DFT results

[DFT-r2SCAN] Cu₄Sr₂Sb₃As (space group P-4m2): energy above hull = 16 meV/atom, cohesive energy = 3.49 eV/atom, states at Fermi level = 0.31 per eV per atom, unenhanced Sommerfeld coefficient = 7.3 mJ/(mol K²), density = 6.73 g/cm³, formation energy with spin-orbit coupling = -0.518 eV/atom
[DFT-r2SCAN] Ga₃PdIr₂ (space group P4/mmm): energy above hull = 31 meV/atom, cohesive energy = 4.96 eV/atom, states at Fermi level = 0.21 per eV per atom, unenhanced Sommerfeld coefficient = 3.00 mJ/(mol K²), density = 13.72 g/cm³, formation energy with spin-orbit coupling = -0.465 eV/atom
[PBEsol+DMFT] A15 PtCr₃ (space group Pm-3n): electronic heat capacity coefficient γ = 24.192 mJ/(mol K²)
[DFT-r2SCAN] GaRhHfMg (space group F-43m): energy above hull = 116 meV/atom, cohesive energy = 4.65 eV/atom, states at Fermi level = 0.51 per eV per atom, unenhanced Sommerfeld coefficient = 4.84 mJ/(mol K²), density = 9.33 g/cm³, formation energy with spin-orbit coupling = -0.560 eV/atom
[PBEsol+DMFT] Zn₃Rh₂Ba (space group P6/mmm): electronic heat capacity coefficient γ = 3.768 mJ/(mol K²)
[DFT-r2SCAN] SnPt₂Y (space group Cmcm): energy above hull = 48 meV/atom, cohesive energy = 5.72 eV/atom, states at Fermi level = 0.31 per eV per atom, unenhanced Sommerfeld coefficient = 2.96 mJ/(mol K²), density = 12.3 g/cm³, formation energy with spin-orbit coupling = -1.000 eV/atom
[PBEsol+DMFT] VNbTiN₃ (space group Cm): electronic heat capacity coefficient γ = 12.360 mJ/(mol K²)
[DFT-r2SCAN] GaPu₃ (space group Pm-3m): energy above hull = 0.0 meV/atom, cohesive energy = 3.56 eV/atom, states at Fermi level = 0.62 per eV per atom, unenhanced Sommerfeld coefficient = 5.84 mJ/(mol K²), density = 13.56 g/cm³, formation energy with spin-orbit coupling = -0.358 eV/atom [lab value: density 14.29 g/cm³ (β (high temperature), partially ordered AuCu3 type, X-ray), formation enthalpy -158.2 kJ/mol (solution calorimetry)]
[DFT-r2SCAN] a-Zr₅₃Cu₂₀Ni₁₆Ta₁₁ (remark: a learned potential made the glass): states at Fermi level = 0.91 per eV per atom, bare Sommerfeld coefficient = 2.6 ×10⁻⁴ k_B/K per atom
[r²SCAN+rVV10] Ca₂TeSe (space group R-3m): vibrational entropy (50 K) = 16.8 J/(mol K), vibrational entropy (100 K) = 54.0 J/(mol K), vibrational entropy (200 K) = 111.6 J/(mol K), vibrational entropy (298 K) = 148.8 J/(mol K), vibrational entropy (600 K) = 217.2 J/(mol K), vibrational entropy (1000 K) = 267.6 J/(mol K)
[PBEsol+DMFT] Co₂Sc (space group P6₃/mmc), (10-10) slab, film thickness 8.2 Å: electronic heat capacity coefficient γ = 37.17 mJ/(mol K²)
[PBEsol+DMFT] CoMn₅ (space group Cmmm): electronic heat capacity coefficient γ = 45.714 mJ/(mol K²)
[PBEsol+DMFT] WV₂Ta₃ (space group Cmmm): electronic heat capacity coefficient γ = 22.728 mJ/(mol K²)
[DFT-r2SCAN] VNaSe₂F₂ (space group P2₁): energy above hull = 195 meV/atom, cohesive energy = 3.94 eV/atom, states at Fermi level = 0.38 per eV per atom, unenhanced Sommerfeld coefficient = 5.34 mJ/(mol K²), density = 3.77 g/cm³
[DFT-r2SCAN] MnFe2 (space group I41/amd): energy above hull = 101 meV/atom, cohesive energy = 4.09 eV/atom, states at Fermi level = 0.35 per eV per atom, unenhanced Sommerfeld coefficient = 2.52 mJ/(mol K²), density = 7.19 g/cm³
[DFT-r2SCAN] Pd₅Ce₃Si (space group Imma): energy above hull = 0.0 meV/atom, cohesive energy = 4.99 eV/atom, states at Fermi level = 0.74 per eV per atom, unenhanced Sommerfeld coefficient = 15.75 mJ/(mol K²), density = 8.90 g/cm³
[r²SCAN+rVV10] non-crystalline 74.9HfO₂–17Al₂O₃–8.2ZrO₂ (mol%) (remark: a learned potential made the glass): vibrational entropy at 300 K = 2.21 k_B per atom, zero-point energy = 73.6 meV/atom
[DFT-r2SCAN] Ru₇W (space group P-6m2): isochoric heat capacity (50 K) = 32.8 J/(mol K), isochoric heat capacity (100 K) = 112.0 J/(mol K), isochoric heat capacity (200 K) = 170.4 J/(mol K), isochoric heat capacity (298 K) = 185.6 J/(mol K), isochoric heat capacity (600 K) = 196.0 J/(mol K), isochoric heat capacity (1000 K) = 198.4 J/(mol K)
[DFT-PBEsol] Ga₃InS₄ (space group Pm): mean electronic relative permittivity = 9.310, mean linear thermal expansion coefficient at 300 K = 8.635 10⁻⁶/K, mean Grüneisen parameter at 300 K = 0.299, heat capacity at constant pressure at 300 K = 182.24 J/(mol K), entropy at 298.15 K = 247.12 J/(mol K), long-wavelength refractive index (mean over directions) = 3.051
[DFT-r2SCAN] Mg4Sb2N (space group I4/mmm): energy above hull = 80 meV/atom, cohesive energy = 2.97 eV/atom, states at Fermi level = 0.41 per eV per atom, unenhanced Sommerfeld coefficient = 6.72 mJ/(mol K²), density = 4.35 g/cm³, formation energy with spin-orbit coupling = -0.587 eV/atom
[DFT-r2SCAN] Bi₂Ba₃O₇ (space group I4/mmm): energy above hull = 21 meV/atom, cohesive energy = 4.67 eV/atom, states at Fermi level = 0.15 per eV per atom, unenhanced Sommerfeld coefficient = 4.1 mJ/(mol K²), density = 7.37 g/cm³, formation energy with spin-orbit coupling = -2.043 eV/atom
[DFT-r2SCAN] Ga₂Mo₂C (space group P6₃/mmc): isochoric heat capacity (50 K) = 26.0 J/(mol K), isochoric heat capacity (100 K) = 62.0 J/(mol K), isochoric heat capacity (200 K) = 93.0 J/(mol K), isochoric heat capacity (298 K) = 106.5 J/(mol K), isochoric heat capacity (600 K) = 119.0 J/(mol K), isochoric heat capacity (1000 K) = 122.5 J/(mol K)
[PBEsol+DMFT] Ni₃CrS₄ (space group P-43m): electronic heat capacity coefficient γ = 38.088 mJ/(mol K²)
[DFT-r2SCAN] Sr3Al2TiO9 (space group P-3m1): vibrational entropy (50 K) = 14 J/(mol K), vibrational entropy (100 K) = 64 J/(mol K), vibrational entropy (200 K) = 190 J/(mol K), vibrational entropy (298 K) = 298 J/(mol K), vibrational entropy (600 K) = 530 J/(mol K), vibrational entropy (1000 K) = 712 J/(mol K)